First-principles data

[PBEsol] Ga3AlP4 [P-43m]: electron band mass = 0.32 m0
[r2SCAN] NaYGa4 [P-6m2]: magnetization M = 0.0 μ_B/atom
[r²SCAN+rVV10] La3CdCl3 [Pm-3m]: density = 4.75 g/cm3, cohesive energy Ec = 4.25 eV atom⁻¹, density of states at the Fermi level = 0.20 per eV per atom
[r2SCAN] rhombohedral Ca2CrOsO6 [R3]: formation energy from the elements = -2.3 eV atom⁻¹
[r²SCAN+U] NiReO4 [P21/c] (remark: the magnetic order is undecided): magnetization M = 0.2 μ_B/atom
[PBE] cubic Na3CoH6 [Fm-3m]: volume = 10 A^3/atom
[PBEsol+D3(BJ)] Nowotny–Juza LiZnP: volume = 15 A^3/atom [lab value: volume 16.08 Å³/atom (diffraction)]
[PBE+D3(BJ)] trigonal AlLuO3 [P3m1]: hole eff. mass (directional harmonic avg.) = 1.276 m0
[optB86b-vdW] trigonal Pt3Te2Se4 [P3m1]: density = 9.74 g/cm3, energy above the convex hull of competing phases = 15 meV atom⁻¹, density of states at the Fermi level = 0.37 per eV per atom
[r2SCAN] cubic Mn2GeO4 [Fd-3m]: largest atom-resolved magnetic moment = 4.15 Bohr magnetons, μ_0M_s = 0.00 T, energy advantage of parallel spin alignment over the best alternative arrangement = -83.3 meV per magnetic atom
[r2SCAN] CsCl-type MgPd [Pm-3m], +2% biaxial strain in the (001) plane, other dimensions held: density of electronic states g(E) within roughly 0.2 eV on either side of the Fermi level = 0.403 states/eV per atom, direction-averaged Drude plasma frequency = 7.666 eV, free-carrier plasma energy in the ab plane = 7.909 eV, ħω_p,c = 7.154 eV, orientation-averaged ρλ product = 8.359 10⁻¹⁶ Ω m², (ρλ)_ab = 8.183 10⁻¹⁶ Ω m²
[PBEsol] cubic BAs [F-43m], (111) biaxial strain, ε = -1.2%: electron band mass = 0.30 m0
[PBE] D022 TiAl3: volume = 16 A^3/atom
[PET-OMAD-S (machine-learned potential)] trigonal InBN2 [P3m1]: highest Gamma-point phonon wavenumber of the calculated cell = 1132 cm-1
[r2SCAN] tetragonal PaGeAs [P4/nmm]: r2SCAN electron-phonon resistivity at room temperature in the lowest-resistivity direction = 36.60 micro-ohm cm, ρ_max/ρ_min over crystal directions in r2SCAN = 1.34, phonon-limited resistivity at 77 K from the Ziman formula (r2SCAN) = 8.73 micro-ohm cm, phonon-limited (1/ρ)(dρ/dT) at room temperature from r2SCAN = 0.34 % per K, τ_Drude (300 K, r2SCAN) = 8.9 fs, unscreened plasma frequency ωp from the r²SCAN functional = 3.71 eV
[PBEsol] orthorhombic CsSn [Cmcm]: formation energy from the elements = -0.2 eV atom⁻¹
[PBE+D3(BJ)] CuSbPCl [P3m1], sheet, 4 layers: energy of cleavage = 0.9 J m⁻²
[HSE06+D3] monoclinic YCuTe2 [P2/m]: volume = 26 A^3/atom
[PBE] monoclinic LiSr2AlS4 [P2_1]: density = 3.05 g/cm3, energy above the convex hull of competing phases = 26 meV atom⁻¹, cohesive energy Ec = 4.27 eV atom⁻¹
[RPBE] trigonal PdTe2 [P-3m1] (remark: doubtful: it includes the strain energy of another functional's geometry): formation energy from the elements = -0.3 eV atom⁻¹ [lab value: formation enthalpy -75.75 kJ/mol (298.15 K, solution calorimetry)]
[PBEsol] tetragonal TiTaAl2 [P4/mmm]: C33 = 208.6 GPa, C44 = 121.6 GPa, direction-averaged Drude plasma frequency = 5.184 eV, free-carrier plasma energy in the ab plane = 5.096 eV, ħω_p,c = 5.356 eV, orientation-averaged ρλ product = 9.894 10⁻¹⁶ Ω m²
[PBE+D3(BJ)] hexagonal ZrS2 [P6_3mc], free-standing 2D crystal, 1L: energy of cleavage = 0.4 J m⁻²
[PBE] Cr3Si-type Mo3Al: density of electronic states g(E) within roughly 0.2 eV on either side of the Fermi level = 0.428 states/eV per atom
[Boltzmann equation in r²SCAN] cubic Ba2ZnTeO6 [Fm-3m], temperature: 300: κl,avg at room temperature (r²SCAN) = 4.41 W m⁻¹ K⁻¹, r2SCAN BTE phonon thermal conductivity κph in the direction of poorest heat conduction at room temperature = 4.41 W m⁻¹ K⁻¹, lattice thermal conductivity anisotropy ratio κ_max/κ_min at room temperature (BTE, r2SCAN) = 1.00, coherence fraction κC/(κP + κC) at room temperature from r2SCAN BTE calculations = 6 %
[Boltzmann equation in r²SCAN+rVV10] TlBaI3 [Pnma], temperature: 300: Tr(κL)/3 at room temperature from DFT (r2SCAN) and the Boltzmann transport equation = 0.33 W m⁻¹ K⁻¹
[PBEsol with the coupling to phonons] tetragonal Nb2W [I4/mmm]: Sommerfeld coefficient = 10.46 mJ/(mol K²)
[PET-OMAD-S (machine-learned potential)] NiRuAl2 [Fm-3m]: arithmetic mean of the Voigt and Reuss shear moduli = 90.18 GPa, Young's modulus (Voigt–Reuss–Hill average) = 232.4 GPa, highest Gamma-point phonon wavenumber of the calculated cell = 343.0 cm-1, mixing enthalpy with respect to Pm-3m RuAl and Pm-3m NiAl = -25.21 meV atom⁻¹, isotropic Poisson ratio (VRH) = 0.289, polycrystalline P-wave velocity = 6.516 km s⁻¹
[r2SCAN] Ni4Sb [C2/m]: volume = 12 A^3/atom
[PBEsol] AlAs, -3% [111] uniaxial strain, lateral dimensions fixed: electron band mass = 0.31 m0 [lab value: unstrained AlAs (zincblende, F-43m): electron mass 0.35 m_e (X minimum)]
[LDA] antifluorite Li2Se [Fm-3m]: volume = 17 A^3/atom [lab value: volume 18.05 Å³/atom (diffraction)]
[r²SCAN+rVV10] tetragonal Fr2NaSbI6 [I4/m]: formation energy from the elements = -1.2 eV atom⁻¹
[LDA] rock salt CdO, (111) biaxial strain, ε = +0.75% (remark: doubtful): density of electronic states g(E) within roughly 0.2 eV on either side of the Fermi level = 0.046 states/eV per atom